Computed values

vdW-DF2 predicts that calcium nitride chloride (No. 166) (remark: without LO-TO splitting) has a highest Γ-point phonon frequency of 422 cm^-1.
r²SCAN gives RbBaLuF6 (No. 149) (remark: without LO-TO splitting) a highest Γ-point phonon frequency of 478 cm^-1.
GGA-PBEsol predicts that rocksalt niobium carbide (remark: without LO-TO splitting) has a highest Γ-point phonon frequency of 543 cm^-1. In experiments on it, the zone-centre TO phonon is 17 THz (zone-centre optical mode, TO and LO not distinguished).
r2SCAN+rVV10 gives Tl2GeI4 (P21212) (remark: without LO-TO splitting) a highest Γ-point phonon frequency of 150 cm^-1.
r2SCAN+rVV10 gives BiScN2 (No. 166) (remark: without LO-TO splitting) a highest Γ-point phonon frequency of 534 cm^-1.
GGA-PBEsol predicts that sphalerite (zinc sulfide) (+1% equibiaxial strain in (001)) (remark: without LO-TO splitting) has a highest Γ-point phonon frequency of 277 cm^-1. When unstrained ZnS (F-43m) is measured, the highest zone-centre phonon is 276.9 cm⁻¹ (inelastic neutron scattering at room temperature).
GGA-PBEsol predicts that strontium disilicide (No. 164) (remark: without LO-TO splitting) has a highest Γ-point phonon frequency of 417 cm^-1.
r²SCAN predicts that CaAlTcO6 (F-43m) (remark: without LO-TO splitting) has a highest Γ-point phonon frequency of 926 cm^-1.
r2SCAN+rVV10 predicts that BaHgO2 (Pnnm) (remark: without LO-TO splitting) has a highest Γ-point phonon frequency of 588 cm^-1.
LDA gives cubic SrF2 (Fm-3m) (at 3 GPa) (remark: without LO-TO splitting) a highest Γ-point phonon frequency of 320 cm^-1. Experimentally, SrF2 (fluorite, Fm-3m) at ambient pressure has a highest zone-centre phonon of 383 cm⁻¹ (300 K).
r2SCAN+rVV10 gives mercurous bromide (No. 139) (remark: without LO-TO splitting) a highest Γ-point phonon frequency of 209 cm^-1. When it is measured, the highest zone-centre phonon is 220 cm⁻¹ (Raman and infrared spectroscopy).
GGA-PBEsol gives antifluorite rubidium sulfide (at 6 GPa) (remark: without LO-TO splitting) a highest Γ-point phonon frequency of 216 cm^-1.
GGA-PBEsol predicts that CaBe2As2 (No. 164) (remark: without LO-TO splitting) has a highest Γ-point phonon frequency of 469 cm^-1.
PBE+D3 predicts that zincblende zinc oxide (-1.2% equibiaxial strain in (001)) (remark: without LO-TO splitting) has a highest Γ-point phonon frequency of 424 cm^-1. Measurements on ZnO (P63mc) find a highest zone-centre phonon of 552 cm⁻¹ (the silent B1 mode, at 10 K, by inelastic neutron scattering, on a single crystal).
r²SCAN gives LiScTe2 (I41/amd) (remark: without LO-TO splitting) a highest Γ-point phonon frequency of 212 cm^-1.
GGA-PBEsol predicts that HfIr3 (Pm-3m) (remark: without LO-TO splitting) has a highest Γ-point phonon frequency of 179 cm^-1.